Crystal  Space group  System  Functional  Calculated band gap E_g [eV]  lab value
3C-SiC  F-43m, #216  (111)-plane biaxial strain: +0.5%  HSE06 hybrid DFT  2.3  unstrained SiC (3C, F-43m): band gap 2.3 eV (indirect)
LiRh2Si2  P4/mbm, #127  -  r2SCAN meta-GGA  0.0  -
AgZn3ScSe5  P3m1, #156  -  r²SCAN+rVV10  1.3  -
CaAg3Ga2  Cmmm, #65  (001)-plane biaxial strain: -2%  MS2  0.0  -
Y5In2O  Pnma, #62  -  r²SCAN+rVV10  0.0  -
Au3AlSbBi  P21/m, #11  -  DFT (PBEsol)  0.0  -
Na8ZrO6  R-3, #148  -  HSE06 hybrid DFT  4.3  -
Ba2SiSe3S  P21, #4  -  revM11  8.1  -
Ag2F5  C2/c, #15  -  HSE06 hybrid DFT  0.0  -
InSnSb  P63mc, #186  -  HSEsol+SOC  0.0  -
RhPdAuIn2  Cmmm, #65  -  r²SCAN+rVV10  0.0  -
HfFePt2  P4/mmm, #123  -  HSE06 hybrid DFT  0.0  -
CrAsS2  C2/m  -  HSE12s  0.0  -
Zn18IrW17N36  P1, #1  -  HSE06 hybrid DFT  0.5  -
Fe3B4(010)  Immm, #71  film thickness 4.4 Å  r2SCAN meta-GGA  0.0  -
BaSO4  I41/amd  -  r2SCAN meta-GGA  6.6  -
Ba3Mo2O7  I4/mmm  -  r²SCAN+rVV10  0.2  -
K2PbMgO4  P2/m, #10  -  HSE06 hybrid DFT  2.8  -
YNi2SbO6  R3, #146  -  HSE06 hybrid DFT  4.2  -
Ni12Al11Si  P-3m1, #164  -  r2SCAN meta-GGA  0.0  -
ZnHfO3  R-3  -  DFT-LDA  3.9  -
Pb6SSe5  C2/m, #12  (100)-plane biaxial strain: -1%  HSE06 hybrid DFT  0.6  -
marcasite-type RuP2  Pnnm, #58  r2SCAN-optimized structure  mBJ  0.6  band gap 1.0 eV (powder, 300 K, handbook value)
Ba2Fe2Ti4O13  C2/m, #12  -  HSE06 hybrid DFT  3.8  -